V4FeP [I422] by r²SCAN => formation energy per atom -0.4 eV atom⁻¹
Zr2PtIn8 [P4/mmm] by r²SCAN => mass density 8.79 g/cm^3, energy above the lowest-energy combination of other phases 74 meV atom⁻¹, cohesive energy 3.63 eV atom⁻¹, D(EF) 0.37 per eV per atom
Tl2AuPSe4 [P21/m] by r²SCAN+rVV10 => mass density 7.29 g/cm^3, cohesive energy 3.16 eV atom⁻¹
Ta3NbC4 [P4/mmm] by r²SCAN => formation energy per atom -0.7 eV atom⁻¹
Heusler ZrNi2Ga [Fm-3m] by SCAN => density of states within about 0.2 eV of the Fermi energy 0.745 states/eV per atom, avg. Fermi velocity vF 3.384 10⁵ m/s
lithium oxychloride [Pm-3m] by r²SCAN => formation energy per atom -2.0 eV atom⁻¹
NaSbF6 [Fm-3m], at 3 GPa by PET-OMAD-S (machine-learned potential) => volume 17 Å³/atom [measured: NaSbF6 (Fm-3m) at ambient pressure: volume 17.13 Å³/atom (diffraction)]
chalcopyrite AgGaSe2 [I-42d] by HSE06 => formation energy per atom -0.6 eV atom⁻¹ [measured: formation enthalpy -239.4 kJ/mol (298 K, EMF)]